According to r2SCAN, ZnGeAsP in R3m has a vib. entropy (50 K) of 13.6 J/(mol K), a vib. entropy (100 K) of 40.8 J/(mol K), a vib. entropy (200 K) of 88.4 J/(mol K), a vib. entropy (298 K) of 123.2 J/(mol K), a vib. entropy (600 K) of 189.2 J/(mol K) and a vib. entropy (1000 K) of 239.2 J/(mol K).

At the r2SCAN level, Ag7Zn2Ga3 in P2/m shows an energy above the ground-state hull of 92 meV/atom, an energy of cohesion of 2.57 eV atom⁻¹, a total DOS at the Fermi energy of 0.27 per eV per atom, a γ_band of 7.7 mJ/(mol K²) and a density of 8.97 g/cm3.

Measurements on VB2 (P6/mmm) find a Sommerfeld coefficient of 3.99 mJ/(mol K²) (from the heat capacity, on a strongly textured, nearly single-crystalline sample). According to PBEsol+DMFT, VB2 in R-3m (on the lattice of WB2) has a γel of 4.968 mJ/(mol K²).

At the r2SCAN level, ordered Mg0.5Zn1.5Rh in P21/m shows an energy of cohesion of 3.26 eV atom⁻¹, a total DOS at the Fermi energy of 0.38 per eV per atom, a γ_band of 2.70 mJ/(mol K²) and a density of 8.39 g/cm3.

At the r2SCAN level, pyrite-type GeN2 shows a CV,m at 50 K of 1.8 J/(mol K), a CV,m at 100 K of 10.5 J/(mol K), a CV,m at 200 K of 29.7 J/(mol K), a CV,m at 298 K of 44.4 J/(mol K), a CV,m at 600 K of 64.2 J/(mol K) and a CV,m at 1000 K of 70.5 J/(mol K).

At the PET-MAD, harmonic, on a structure that the potential relaxed and DFT didn't level, YScZrO5 in P31m shows an ω_upper/ω_lower of the lowest phonon gap (MLIP, 1 if none) of 1.01, a vibrational zero-point energy calculated with a machine learning force field of 65.6 meV/atom and a vibrational contribution to the entropy at T = 298 K (ML potential) of 144.8 J/(mol K).

At the r2SCAN level, GdCr4Al8 in I4/mmm shows an energy above the ground-state hull of 2 meV/atom, an energy of cohesion of 3.89 eV atom⁻¹, a total DOS at the Fermi energy of 0.27 per eV per atom, a γ_band of 8.5 mJ/(mol K²) and a density of 4.55 g/cm3.

According to r2SCAN, CuMgO2 in I41/amd has a vib. entropy (50 K) of 2.8 J/(mol K), a vib. entropy (100 K) of 14.4 J/(mol K), a vib. entropy (200 K) of 45.6 J/(mol K), a vib. entropy (298 K) of 74.0 J/(mol K), a vib. entropy (600 K) of 134.8 J/(mol K) and a vib. entropy (1000 K) of 184.0 J/(mol K).

According to r2SCAN, Cu3Ga in P63/mmc has an energy above the ground-state hull of 0.0 meV/atom, an energy of cohesion of 3.74 eV atom⁻¹, a total DOS at the Fermi energy of 0.30 per eV per atom, a γ_band of 2.84 mJ/(mol K²) and a density of 8.91 g/cm3.

According to r2SCAN, Rh3Pd2Ga3 in Immm has an energy above the ground-state hull of 44 meV/atom, an energy of cohesion of 4.69 eV atom⁻¹, a total DOS at the Fermi energy of 0.64 per eV per atom, a γ_band of 12.08 mJ/(mol K²) and a density of 10.85 g/cm3.

According to r2SCAN+rVV10, Cs2NiP2S6 in P21/c has a CV,m at 50 K of 88 J/(mol K), a CV,m at 100 K of 154 J/(mol K), a CV,m at 200 K of 213 J/(mol K), a CV,m at 298 K of 240 J/(mol K), a CV,m at 600 K of 264 J/(mol K) and a CV,m at 1000 K of 271 J/(mol K).

Measurements on SrO2 (I4/mmm) find a standard entropy of 59 J/(mol K) (298 K). At the PET-MAD, harmonic, on a structure that the potential relaxed and DFT didn't level, SrO2 in I4/mmm shows an ω_upper/ω_lower of the lowest phonon gap (MLIP, 1 if none) of 2.26, a vibrational zero-point energy calculated with a machine learning force field of 48.9 meV/atom and a vibrational contribution to the entropy at T = 298 K (ML potential) of 83.7 J/(mol K).

At the PBEsol+DMFT level, HfNbCGe in P-3m1 shows a γel of 3.456 mJ/(mol K²).

According to r2SCAN+rVV10, Ca2ScZrBi4 in P2/m has an energy above the ground-state hull of 16 meV/atom, an energy of cohesion of 3.90 eV atom⁻¹, a total DOS at the Fermi energy of 0.26 per eV per atom, a γ_band of 4.96 mJ/(mol K²), a density of 7.33 g/cm3 and a heat of formation with spin-orbit effects included of -0.807 eV atom⁻¹.

At the r2SCAN+rVV10 level, W3MoTe2Se6 in P-6m2 shows a vib. entropy (50 K) of 36 J/(mol K), a vib. entropy (100 K) of 120 J/(mol K), a vib. entropy (200 K) of 272 J/(mol K), a vib. entropy (298 K) of 380 J/(mol K), a vib. entropy (600 K) of 582 J/(mol K) and a vib. entropy (1000 K) of 733 J/(mol K).

At the r2SCAN level, La2ScSn in P4/mmm shows an energy above the ground-state hull of 113 meV/atom, an energy of cohesion of 4.26 eV atom⁻¹, a total DOS at the Fermi energy of 1.22 per eV per atom, a γ_band of 11.56 mJ/(mol K²), a density of 6.28 g/cm3 and a heat of formation with spin-orbit effects included of -0.471 eV atom⁻¹.

According to PBEsol+DMFT, the (110) face of Co4PtNi4 in I4/mmm (t_film = 10.6 Å) has a γel of 237.51 mJ/(mol K²).

At the PBEsol level, ScCuOTe in P4/nmm shows a 298.15 K entropy of 125.52 J/(mol K).

At the r2SCAN+rVV10 level, Ba2La2Se5 in Cmce shows a CV,m at 50 K of 108.0 J/(mol K), a CV,m at 100 K of 180.0 J/(mol K), a CV,m at 200 K of 211.5 J/(mol K), a CV,m at 298 K of 218.7 J/(mol K), a CV,m at 600 K of 223.2 J/(mol K) and a CV,m at 1000 K of 224.1 J/(mol K).

According to r2SCAN+U, SrMg14FeO16 in Pmmm has a vib. entropy (50 K) of 13 J/(mol K), a vib. entropy (100 K) of 77 J/(mol K), a vib. entropy (200 K) of 304 J/(mol K), a vib. entropy (298 K) of 522 J/(mol K), a vib. entropy (600 K) of 1008 J/(mol K) and a vib. entropy (1000 K) of 1398 J/(mol K).

According to r2SCAN, Ta5Mo4Pt in P4/mmm has an energy above the ground-state hull of 44 meV/atom, an energy of cohesion of 7.08 eV atom⁻¹, a total DOS at the Fermi energy of 0.55 per eV per atom, a γ_band of 13.0 mJ/(mol K²), a density of 14.76 g/cm3 and a heat of formation with spin-orbit effects included of -0.290 eV atom⁻¹.

At the PBEsol+DMFT level, Y5Nb2O12 in C2/m (biaxially strained by +1% in the (001) plane) shows a γel of 4.58 mJ/(mol K²).

At the r2SCAN+rVV10 level, LaCoSn2Bi in P4/mmm shows an energy above the ground-state hull of 113 meV/atom, an energy of cohesion of 4.15 eV atom⁻¹, a total DOS at the Fermi energy of 0.58 per eV per atom, a γ_band of 6.85 mJ/(mol K²), a density of 8.51 g/cm3 and a heat of formation with spin-orbit effects included of -0.406 eV atom⁻¹.

According to r2SCAN, La2CuZn3 in Pmm2 has an energy above the ground-state hull of 26 meV/atom, an energy of cohesion of 3.02 eV atom⁻¹, a total DOS at the Fermi energy of 0.74 per eV per atom, a γ_band of 10.44 mJ/(mol K²) and a density of 6.73 g/cm3.

According to r2SCAN+rVV10, BaNi4Bi12 in Im-3 has an energy above the ground-state hull of 9 meV/atom, an energy of cohesion of 3.22 eV atom⁻¹, a total DOS at the Fermi energy of 0.62 per eV per atom, a γ_band of 24.8 mJ/(mol K²), a density of 10.63 g/cm3 and a heat of formation with spin-orbit effects included of -0.097 eV atom⁻¹.

At the r2SCAN level, ZrTa(PO4)3 in R3c shows a vib. entropy (50 K) of 24 J/(mol K), a vib. entropy (100 K) of 78 J/(mol K), a vib. entropy (200 K) of 190 J/(mol K), a vib. entropy (298 K) of 287 J/(mol K), a vib. entropy (600 K) of 512 J/(mol K) and a vib. entropy (1000 K) of 707 J/(mol K).

At the r2SCAN level, half-Heusler TiFeSb shows a vib. entropy (50 K) of 6.0 J/(mol K), a vib. entropy (100 K) of 26.1 J/(mol K), a vib. entropy (200 K) of 64.2 J/(mol K), a vib. entropy (298 K) of 90.9 J/(mol K), a vib. entropy (600 K) of 141.3 J/(mol K) and a vib. entropy (1000 K) of 179.1 J/(mol K).

At the PBEsol+DMFT level, CuAsSe4 in C2/c shows a γel of 1.560 mJ/(mol K²).

According to r2SCAN, Ba2Pt4CuAs3 in P-4m2 has an energy above the ground-state hull of 88 meV/atom, an energy of cohesion of 4.69 eV atom⁻¹, a total DOS at the Fermi energy of 0.46 per eV per atom, a γ_band of 10.8 mJ/(mol K²), a density of 10.85 g/cm3 and a heat of formation with spin-orbit effects included of -0.731 eV atom⁻¹.

At the r2SCAN level, Cu11Sb3 with 1/22 of the Cu sublattice occupied by Ag and 1/6 of the Sb sublattice by Pb shows a relative volume of formation of -9.56 %, an energy of formation ΔEf of 0.104 eV/atom and a signed distance to the convex hull of competing phases (negative if stable) of 0.10 eV/atom.

According to r2SCAN+rVV10, amorphous Zr36La26Nb23Y15 oxide (remark: a learned potential made the glass) has a phonon contribution to the entropy at 300 K of 2.51 k_B per atom and a vibrational zero-point energy of 63.9 meV/atom.

At the r2SCAN level, HgPdIr2O6 in Cmmm shows an energy above the ground-state hull of 31 meV/atom, an energy of cohesion of 4.32 eV atom⁻¹, a total DOS at the Fermi energy of 0.51 per eV per atom, a γ_band of 12.1 mJ/(mol K²), a density of 11.05 g/cm3 and a heat of formation with spin-orbit effects included of -0.757 eV atom⁻¹.